First-principles data

TiGaB in P-6m2, under biaxial strain of +0.5% in the (0001) plane by OFR2 → D(E) averaged from about 0.2 eV below to about 0.2 eV above E_F 0.162 states/eV per atom, mean carrier speed at the Fermi energy 3.101 10⁵ m/s, E(ε) − E(0) 0.676 meV/atom, average in-plane stress (tensile positive) 2.172 GPa
Sc4CdCu2Zn in R-3m by DFT (LDA) → D(E) averaged from about 0.2 eV below to about 0.2 eV above E_F 0.949 states/eV per atom
Hf2InB2 in Cmmm by DFT-HSE06 → D(E) averaged from about 0.2 eV below to about 0.2 eV above E_F 0.234 states/eV per atom, Hill-averaged shear modulus G_H 94.75 GPa, Hill Young's modulus E_H 227.9 GPa, Hill-averaged Poisson ratio 0.202, polycrystalline longitudinal sound velocity 4.801 km/s, transverse wave speed c_T in a polycrystalline solid 2.933 km/s
MnGe in P213, -2% biaxial strain in the (111) plane by DFT-r2SCAN → D(E) averaged from about 0.2 eV below to about 0.2 eV above E_F 0.468 states/eV per atom, spin polarization around the Fermi energy -12.20 %, maximum local spin moment 2.777 μ_B [experiment: unstrained MnGe (B20 cubic, P213): ordered moment 1.83 μB (for Mn, 10 K, neutron powder diffraction)]
ZrPdNiSn in F-43m by DFT-r2SCAN → D(E) averaged from about 0.2 eV below to about 0.2 eV above E_F 0.482 states/eV per atom, mean carrier speed at the Fermi energy 4.407 10⁵ m/s
Ti2PtAl3 in Cmmm by LDA (VWN) → D(E) averaged from about 0.2 eV below to about 0.2 eV above E_F 0.696 states/eV per atom
ordered Si0.5Ge0.5 in I-4m2 by DFT-r2SCAN → D(E) averaged from about 0.2 eV below to about 0.2 eV above E_F 0.336 states/eV per atom, mean carrier speed at the Fermi energy 13.66 10⁵ m/s
SrPt3Al2 in P6/mmm by PBEsol+SOC → D(E) averaged from about 0.2 eV below to about 0.2 eV above E_F 0.277 states/eV per atom
Ba2SrTl2AsP3 in Cm by DFT-PBEsol → D(E) averaged from about 0.2 eV below to about 0.2 eV above E_F 0.146 states/eV per atom
TaCr2Mn in F-43m, +2.4% biaxial strain in the (111) plane by AM05 → D(E) averaged from about 0.2 eV below to about 0.2 eV above E_F 0.702 states/eV per atom, mean carrier speed at the Fermi energy 2.286 10⁵ m/s, E(ε) − E(0) 14.52 meV/atom, average in-plane stress (tensile positive) 7.792 GPa
ScAl2Si in I-4m2, (100) surface, 3.9 Å film by DFT-r2SCAN → D(E) averaged from about 0.2 eV below to about 0.2 eV above E_F 0.694 states/eV per atom
Ti3Al7 in C2/m, under biaxial strain of -2.4% in the (001) plane by DFT-PBEsol → D(E) averaged from about 0.2 eV below to about 0.2 eV above E_F 0.472 states/eV per atom, E(ε) − E(0) 15.34 meV/atom, average in-plane stress (tensile positive) -6.396 GPa
MgScRuCu in F-43m by DFT-PBEsol → D(E) averaged from about 0.2 eV below to about 0.2 eV above E_F 0.320 states/eV per atom, mean carrier speed at the Fermi energy 3.991 10⁵ m/s, Hill-averaged shear modulus G_H 40.56 GPa, Hill Young's modulus E_H 109.0 GPa, elastic constant C11 142.2 GPa, elastic constant C12 102.6 GPa
ZrTaSnSe6 in P3m1 by HSE06+D3(BJ) → D(E) averaged from about 0.2 eV below to about 0.2 eV above E_F 0.242 states/eV per atom
MnFeO3 in R3 by WC → D(E) averaged from about 0.2 eV below to about 0.2 eV above E_F 0.619 states/eV per atom, spin polarization around the Fermi energy -8.31 %, maximum local spin moment 3.623 μ_B
NbRuSi in P-6m2, cell parameters taken from NbRuGe by DFT-r2SCAN → D(E) averaged from about 0.2 eV below to about 0.2 eV above E_F 0.516 states/eV per atom, mean carrier speed at the Fermi energy 5.485 10⁵ m/s
RuCoPbO6 in P312 by DFT (LDA) → D(E) averaged from about 0.2 eV below to about 0.2 eV above E_F 0.699 states/eV per atom, maximum local spin moment 0.007 μ_B
Hf2N in P42/mnm by r2SCAN-L → D(E) averaged from about 0.2 eV below to about 0.2 eV above E_F 0.414 states/eV per atom
CrGa2S4 in P-3m1, under biaxial strain of +0.75% in the (0001) plane by rVV10 → D(E) averaged from about 0.2 eV below to about 0.2 eV above E_F 0.564 states/eV per atom, spin polarization around the Fermi energy 50.63 %, maximum local spin moment 3.168 μ_B, E(ε) − E(0) 0.704 meV/atom, average in-plane stress (tensile positive) 0.710 GPa
TaMoS3Te in P3m1 by rVV10 (remark: doubtful) → D(E) averaged from about 0.2 eV below to about 0.2 eV above E_F 0.550 states/eV per atom
NbMo2Se4Te2 in Cm by r2SCAN+D3(BJ) → D(E) averaged from about 0.2 eV below to about 0.2 eV above E_F 0.500 states/eV per atom
RhPdZnAl in P4mm, at p = 12 GPa by HISS → D(E) averaged from about 0.2 eV below to about 0.2 eV above E_F 0.184 states/eV per atom, mean carrier speed at the Fermi energy 8.842 10⁵ m/s
NbV2Si in Ama2, under biaxial strain of +1% in the (100) plane, other dimensions fixed by DFT-PBEsol → D(E) averaged from about 0.2 eV below to about 0.2 eV above E_F 1.437 states/eV per atom, E(ε) − E(0) 4.342 meV/atom, average in-plane stress (tensile positive) 4.401 GPa
nickel ditelluride in R-3m by optB88-vdW → D(E) averaged from about 0.2 eV below to about 0.2 eV above E_F 0.672 states/eV per atom, mean carrier speed at the Fermi energy 4.137 10⁵ m/s
SrMgCd5 in I-4m2 by DFT-PBEsol → D(E) averaged from about 0.2 eV below to about 0.2 eV above E_F 0.310 states/eV per atom
Ru2Al3 in I4/mmm, +3.38% shear strain between [100] and [001] by DFT (LDA) → D(E) averaged from about 0.2 eV below to about 0.2 eV above E_F 0.284 states/eV per atom
Ti4PAsBiSb in P2/m, -1.5% biaxial strain in the (001) plane by LAK → D(E) averaged from about 0.2 eV below to about 0.2 eV above E_F 0.623 states/eV per atom
FeRh7 in I4/mmm by DFT-r2SCAN → D(E) averaged from about 0.2 eV below to about 0.2 eV above E_F 1.096 states/eV per atom, spin polarization around the Fermi energy 10.62 %, maximum local spin moment 3.472 μ_B
In2B2N3Sb in Imm2 by DFT-r2SCAN → D(E) averaged from about 0.2 eV below to about 0.2 eV above E_F 0.160 states/eV per atom
CuPdSn6 in R-3 by DFT-HSE06 → D(E) averaged from about 0.2 eV below to about 0.2 eV above E_F 0.277 states/eV per atom
TiPtNi2Si4 in Pm by DFT (LDA) → D(E) averaged from about 0.2 eV below to about 0.2 eV above E_F 0.583 states/eV per atom
MoCu2Ni in P4/mmm, cell parameters taken from MoRu2Ni by DFT-r2SCAN → D(E) averaged from about 0.2 eV below to about 0.2 eV above E_F 0.559 states/eV per atom, mean carrier speed at the Fermi energy 3.106 10⁵ m/s, spin polarization around the Fermi energy -43.47 %, maximum local spin moment 1.575 μ_B